Simulation summary

GGA-PBEsol predicts that CrF3 (space group R-3c) has an energy of formation of -2.61 eV per atom. When it is measured, the formation enthalpy is -1159 kJ/mol, or -3.0031 eV/atom (hexagonal, 298 K).
MACE-MPA-0 (machine-learned potential) predicts that Al3 Ge2 Mg3 Pd1 (space group P-62m, no. 189) has an elastic constant C44 of 36.65 GPa, a Poisson's ratio (Hill average) of 0.310, a longitudinal speed of sound in a polycrystal of 5.452 km/s, a transverse speed of sound in a polycrystal of 2.861 km/s and an elastic Debye temperature of 363.7 K.
GGA-PBEsol predicts that the (1 0 0) surface plane of Cs1 Ga1 Hg2 Se4 (space group I222, no. 23) (13.3 Å thin film) has a surface energy of 0.32 J/m².
r2SCAN meta-GGA predicts that In1 Ni3 Te2 (space group I4/mmm, no. 139) has a field gradient Vzz (In) of 28.6 ×10²¹ V/m², a field gradient's asymmetry (In) of 0.00, a quadrupole coupling size (In) of 535 MHz, a highest NQR line (In) of 89.1 MHz, a field gradient Vzz (Te) of -1.25 ×10²¹ V/m² and a field gradient's asymmetry (Te) of 0.00.
r2SCAN+D3(BJ)-ATM predicts that NaAl2BiO6 (space group R3) has a lowest optical phonon at the zone centre (negative if imaginary) of 176.3 cm⁻¹.
r2SCAN meta-GGA predicts that PbCdF6 (space group P-31c) has an energy above hull of 0.0 meV/atom, a cohesive energy of 3.39 eV/atom, a density of 5.81 g/cm³ and a formation energy with spin-orbit coupling of -2.204 eV/atom.
r2SCAN meta-GGA predicts that Al5 Rh4 Ti1 (space group P4/mmm, no. 123) has an elastic constant (C11) of 325 GPa, an elastic constant (C12) of 106 GPa, an elastic constant (C13) of 132 GPa, an elastic constant (C33) of 236 GPa, an elastic constant (C44) of 125 GPa and an elastic constant (C66) of 109 GPa.
r2SCAN+rVV10 predicts that C₁₂H₁₀BiI₃N₂ (space group P-1, no. 2) has an elastic constant (C45) of -1.5 GPa, an elastic constant (C46) of 0.2 GPa and an elastic constant (C56) of 0.1 GPa.
r2SCAN+rVV10 gives Br6 Cs1 Nb1 Tl1 (space group C2/c, no. 15) a magnetisation of 0.035 T.
r2SCAN meta-GGA predicts that Ca2 Ge1 Pd2 (space group Fdd2, no. 43) has a shear modulus of 26 GPa and a Young's modulus of 69 GPa.
r2SCAN + spin-orbit coupling gives N2 Ni1 Se2 (space group C2/m, no. 12) (remark: The undoped crystal's own electrons and holes change the coefficient by 10 μV/K or more up to 10²⁰ per cm³ at 300 K, up to 10²⁰ at 600 K and up to 10²⁰ at 900 K, and the second set's often at heavier doping and lower temperature too. Those values, of which some even have their sign reversed, hang on the gap, and on giving electrons and holes the same relaxation time. r2SCAN usually makes a gap too narrow. HSE06 gives these bands a gap of 0.30 eV) a undoped conductivity over relaxation time (best conducting, 300 K) of 4.5 ×10¹⁸ per Ω m s, a undoped conductivity over relaxation time (best conducting, 600 K) of 13 ×10¹⁸ per Ω m s, a undoped conductivity over relaxation time (best conducting, 900 K) of 22 ×10¹⁸ per Ω m s, a undoped conductivity over relaxation time (second, 300 K) of 4.4 ×10¹⁸ per Ω m s, a undoped conductivity over relaxation time (second, 600 K) of 13 ×10¹⁸ per Ω m s and a undoped conductivity over relaxation time (second, 900 K) of 21 ×10¹⁸ per Ω m s.
r2SCAN meta-GGA predicts that 4H-aluminium nitride (space group P6₃mc, no. 186) (at a temperature of 300 K) has a lattice thermal conductivity (a) of 260 W/(m K), a lattice thermal conductivity (b) of 260 W/(m K) and a lattice thermal conductivity (c) of 200 W/(m K). In experiments on AlN (wurtzite, P63mc), the thermal conductivity is 2.85 W/(cm K) (300 K, highest measured value) and the thermal conductivity is 2.5 W/(cm K) (single crystal, 300 K).
r2SCAN meta-GGA gives the neutral point defect V_{Mg} in Mg1 Sn2 Y1 (space group I-42m, no. 121) (simulation box of 32 atoms) a density of states within about 0.4 eV of the Fermi level of 0.330 states/eV per atom.
HSE06 hybrid DFT predicts that Pb on Bi's site in Bi2O2Se (space group C2/c) has a transition level above valence band (+1/-1) of 0.86 eV and a transition level below conduction band (+1/-1) of 0.75 eV.
HSE06 hybrid DFT predicts that Ag2CdSiS4 (space group Pmn21) has a calculated band gap of 2.24 eV. In the lab, it shows a band gap of 2.56 eV (powder, diffuse reflectance).
r2SCAN+U gives Fe1 Mg1 O6 Si2 (space group C2/c, no. 15) a bulk over shear modulus of 2.35, a longitudinal sound speed of 7.43 km/s, a transverse sound speed of 3.87 km/s, a mean sound speed of 4.33 km/s, a Debye temperature of 578 K and a minimum lattice thermal conductivity of 1.7 W/(m K).
strained cells' stresses (r2SCAN+rVV10) predicts that Te5S (space group C2) (temperature: 300, bands: hse06, carriers: holes, doping: 19) has a longitudinal modulus, as AMSET was given it of 42 GPa.
r2SCAN+U predicts that Mn1 O6 Sr1 W1 (space group P6₃22, no. 182) has a calculated least direct gap of 2.76 eV.
GGA-PBEsol predicts that Hg1 Mg1 Pb2 Te4 (space group P2/m, no. 10) has an energy of formation of -0.38 eV per atom.
HSE06 hybrid DFT predicts that Al in place of Ge or Si at the interface of Si0.5Ge0.5 on Si(001) (1.69×10¹⁴ per cm²) (remark: the alloy is an ordered stand-in) has a segregation energy (from the interior of Si) of -0.35 eV, a segregation energy (from the interior of Si0.5Ge0.5) of 0.07 eV and a partition energy (inside Si0.5Ge0.5 less inside Si) of -0.42 eV.
r2SCAN meta-GGA gives Cs2MgH4 (space group I4/mmm) an isochoric specific heat at 298 K of 0.371 J/(g K).
r2SCAN+rVV10 predicts that tin(II) oxide (space group Pbcm, no. 57) has a volume of 17.7 Å³ per atom. Experiment gives SnO (P4/nmm) a volume of 17.46 Å³/atom (diffraction).
HSE06 hybrid DFT predicts that CaSrNF (space group R3m) has a calculated band gap of 2.64 eV.
r2SCAN meta-GGA predicts that Al1 Cu1 Ge2 Sr1 (space group I-4m2, no. 119) has an electrons per atom (filled shells, Cu 3d) of 9.8, a band centre from the Fermi level (filled shells, Cu 3d) of -3.51 eV, an electrons per atom (filled shells, Al 3p) of 2.2, a band centre from the Fermi level (filled shells, Al 3p) of -4.99 eV, an electrons per atom (filled shells, Ge 4s) of 1.4 and a band centre from the Fermi level (filled shells, Ge 4s) of -9.34 eV.